Calculated properties

With PBEsol, we obtain for Ba2SrMg (space group P4/mmm) (remark: without LO-TO splitting) a top zone-centre optical mode of 162 cm⁻¹.
Calculations on C8H8CoN4O2S2 (space group P21/c) with r2SCAN+rVV10 yield an energy above the convex hull of 371 meV per atom, a cohesive energy of 4.71 eV atom⁻¹ and a mass per unit volume of 1.92 g cm⁻³.
With r2SCANh, we obtain for Mg3CdTe4 (space group P-43m) a calculated band gap of 2.92 eV. Experiment gives Mg3CdTe4 (alloy, F-43m) a band gap of 2.8 eV (film).
With r2SCAN+U and HSE06, we obtain for rhombohedral lanthanum orthoferrite (space group R-3c) (remark: has imaginary modes) a highest polar LO phonon frequency of 667 cm⁻¹.